Simulation summary

When zinc-blende cadmium sulfide in No. 216 is calculated with HSE06@PBE, the calculated band gap is 2.02 eV. Experiment gives CdS (F-43m) a band gap of 2.42 eV (sphalerite, 298 K).
When Ba₂CrF₆ in No. 2 is calculated with r²SCAN+U, the formation energy is -3.70 eV per atom.
We ran DFT-PBEsol on MgCdTe₂ in No. 156 (remark: without LO-TO splitting) and found that its highest zone-center phonon frequency is 245 cm⁻¹.
When LiScRh₂ in No. 225 is calculated with DFT (r2SCAN), the net magnetic moment is 0.00 μB per atom.
We ran hybrid DFT (HSE06) on Si2N3H in Cmc21 and found that its calculated least direct gap is 6.74 eV, its density is 2.74 g/cm³ and its energy above competing phases is -18 meV/atom.
We ran r²SCAN+rVV10 on ThTiF₈ in No. 125 and found that its density is 5.02 g/cm³, its energy above competing phases is 63 meV/atom and its cohesive energy is 5.82 eV/atom.
We ran AM05 on the LaCu₂(101̄1) surface in No. 191 (7.9 Å thick film) (remark: doubtful: it includes the strain energy of another functional's geometry) and found that its surface energy is 1.21 J/m².
When rock-salt KCl in Fm-3m is calculated with DFT-PBEsol, the lattice constant a is 6.224 Å, the density is 2.054 g/cm³, the mean distance to the nearest neighbour is 3.112 Å and the mean distance from Cl to its 6 nearest neighbours is 3.112 Å. Experimentally, KCl (Fm-3m) has a = 6.29 Å (300 K) and a density of 1984 kg/m³, or 1.984 g/cm³ (sylvine).
We ran PET-MAD-S 1.6 (machine-learned potential) on yttrium thiophosphate in No. 82 (lattice parameters set to InPS₄ values) and found that its lowest optical phonon at the zone centre (negative if imaginary) is 46.60 cm⁻¹.
We ran DFT (LDA) on c-boron nitride and found that its volume is 5.8 Å³ per atom. When it is measured, the volume is 5.91 Å³/atom (diffraction).
We ran r²SCAN+U+rVV10 on TlCoCl3 in P63/mmc and found that its net magnetic moment is 0.00 μB per atom.
We ran DFT-PBEsol on Pd₃Cu₂Zn in No. 164 and found that its formation energy is -0.32 eV per atom.
When Sc₃GaO in No. 221 is calculated with DFT-PBEsol, the logarithmic mean energy of the phonons that couple is 24.9 meV and the product of λ and the phonons' mean square energy is 276 meV².
When KB₂F₇ in No. 7 is calculated with r²SCAN+rVV10, the static dielectric constant is 4.7.
We ran r²SCAN+rVV10 on TaVO₅ in No. 62 and found that its density is 4.53 g/cm³, its energy above competing phases is -14 meV/atom and its cohesive energy is 6.76 eV/atom.
When a sheet of α-germanium selenide (3-layer) is calculated with rev-vdW-DF2, the cleavage energy is 0.50 J/m².
When CuMn2PN4 in I-42m is calculated with DFT (r2SCAN), the net magnetic moment is 1.00 μB per atom.
When BaBe₂TiO₅ in No. 160 is calculated with DFT (r2SCAN), the density is 4.87 g/cm³ and the cohesive energy is 6.28 eV/atom.
We ran DFT (r2SCAN) on LiMgPd₂ in No. 225 and found that its resistivity at 300 K of a square wire 8 nm wide in r2SCAN is 20.4 μΩ cm.
We ran DFT-PBEsol on zinc-blende GaAs in F-43m and found that its volume is 22.7 Å³ per atom. When it is measured, the volume is 22.59 Å³/atom (diffraction).
When chromium dinitride in No. 194 is calculated with DFT (r2SCAN), the formation energy is -0.34 eV per atom.
When La₄NiSnSb₃ in No. 71 is calculated with DFT (r2SCAN), the net magnetic moment is 0.00 μB per atom.
We ran PET-OMAD-S (machine-learned potential) on rock-salt potassium hydride and found that its bulk modulus is 14 GPa. When KH (Fm-3m) is measured, the bulk modulus is 15.6 GPa (powder, high-pressure X-ray diffraction).
We ran PET-OMat-S (machine-learned potential) on TiRuAgAl in No. 119 and found that its lowest optical phonon at the zone centre (negative if imaginary) is 96.86 cm⁻¹.
We ran HSEsol on MgZn₂BeTe₄ in No. 82 and found that its net magnetic moment is 0.00 μB per atom.
We ran r²SCAN+rVV10 on Rb₂CdO₂ in No. 60 and found that its net magnetic moment is 0.00 μB per atom.
We ran r²SCAN, from the optical spectrum on NbPdZn₂ in No. 225 and found that its plasma energy of the free electrons is 2.50 eV.
When hafnium oxide in No. 29 is calculated with DFT (LDA), the static dielectric constant is 20.4. Experimentally, HfO2 (orthorhombic ferroelectric, Pca21) has a static permittivity of 30 (approximate value, polycrystalline film).
When SrCrF8 in P2/m is calculated with hybrid DFT (HSE06), the calculated band gap is 0.00 eV.
We ran DFT-PBEsol on AlB2-type titanium diboride in No. 191 (+2% equibiaxial strain in (0001), other strain components zero) (remark: without LO-TO splitting) and found that its highest zone-center phonon frequency is 820 cm⁻¹.
We ran DFT (r2SCAN) on Na₂CrF₄ in No. 14 and found that its density is 3.26 g/cm³, its energy above competing phases is 86 meV/atom and its cohesive energy is 4.18 eV/atom.
We ran PBEsol+D3 on a sheet of Cd₂PCl in No. 156 (2-layer) and found that its cleavage energy is 0.45 J/m².